{"compound": "monoclinic HfO2", "space_group": "P21/c", "method": "PBE+D3", "volume [Å^3/atom]": 12, "observed": "volume 11.53 Å³/atom (diffraction)"}
{"compound": "orthorhombic silicon diarsenide", "method": "r²SCAN+D4", "volume [Å^3/atom]": 23, "observed": "SiAs2 (Pa-3): volume 18.21 Å³/atom (diffraction)"}
{"compound": "Ca2 Ge1 Hg2 Si1", "space_group": "P-6m2", "method": "MS0", "volume [Å^3/atom]": 24}
{"compound": "Ca1 Cu1 Ge1", "space_group": "P-6m2", "method": "DFT-PBEsol", "volume [Å^3/atom]": 19, "observed": "Ca1 Cu1 Ge1 (Pna21): volume 19.46 Å³/atom (diffraction)"}
{"compound": "C1 Si4 Sn1", "space_group": "Imm2", "system": "-3.6% biaxial strain in the (001) plane", "method": "DFT-r2SCAN", "volume [Å^3/atom]": 18}
{"compound": "Al1 In1 N4 Sc2", "space_group": "P4mm", "system": "+2.25% biaxial strain in the (001) plane", "method": "DFT-PBEsol", "volume [Å^3/atom]": 11}
{"compound": "La1 Ni2 Sb2", "space_group": "I4/mmm", "method": "BEEF-vdW", "volume [Å^3/atom]": 21}
{"compound": "Y2S3 (yttrium(III) sulfide)", "space_group": "Fddd", "system": "-2% biaxial strain in the (001) plane", "method": "CHGNet 0.3.0 (machine-learned potential)", "volume [Å^3/atom]": 26, "observed": "unstrained Y2S3 (P21/m): volume 23.57 Å³/atom (293 K, diffraction)"}
{"compound": "CsCl-type MgLi", "method": "MACE-MPA-0 (machine-learned potential)", "volume [Å^3/atom]": 20}
{"compound": "BaZrxBi1−xO3 (x = 0.5)", "space_group": "Pm-3m", "system": "configurationally random alloy", "method": "DFT-r2SCAN", "volume [Å^3/atom]": 16}
{"compound": "Ag1 Mg1 O6 Se2", "space_group": "C2/m", "method": "DFT-r2SCAN", "volume [Å^3/atom]": 15}
{"compound": "MgAg3Zn2", "space_group": "P4/mmm", "method": "DFT-r2SCAN", "volume [Å^3/atom]": 16}
{"compound": "Ga2 Ir1 La1 Rh1", "space_group": "I-4m2", "method": "DFT-r2SCAN", "volume [Å^3/atom]": 19}
{"compound": "B6 Co1 Cr9", "space_group": "I4/m", "method": "DFT-r2SCAN", "volume [Å^3/atom]": 9}
{"compound": "Au8 Ga2 Mn1", "space_group": "C2/m", "method": "DFT-r2SCAN", "volume [Å^3/atom]": 17}
{"compound": "scheelite-type CaZnF4", "method": "DFT-r2SCAN", "volume [Å^3/atom]": 13, "observed": "volume 13.00 Å³/atom (diffraction)"}
{"compound": "EuZnGeS4", "space_group": "Fddd", "method": "vdW-DF-cx", "volume [Å^3/atom]": 22, "observed": "volume 23.04 Å³/atom (296 K, diffraction)"}
{"compound": "Bi1 Fe2 La1 O6", "space_group": "R3", "method": "r²SCAN+U", "volume [Å^3/atom]": 12}
{"compound": "Hf1 Mn2 Ti6", "space_group": "C2/m", "method": "DFT-r2SCAN", "volume [Å^3/atom]": 16}
{"compound": "C1 Sn13", "space_group": "I-4m2", "system": "at 2 GPa", "method": "DFT-r2SCAN", "volume [Å^3/atom]": 31}
{"compound": "In2 S1 Sn1", "space_group": "I-42d", "method": "SOGGA", "volume [Å^3/atom]": 30}
{"compound": "As2 Ga4 N1 P1", "space_group": "P-42m", "method": "mBEEF", "volume [Å^3/atom]": 19}
{"compound": "Li1 Na1 Rb2 S2", "space_group": "P-4m2", "method": "r²SCAN-L", "volume [Å^3/atom]": 25}
{"compound": "half-Heusler ZrRhBi", "system": "-2% biaxial strain in the (001) plane", "method": "SCAN", "volume [Å^3/atom]": 21}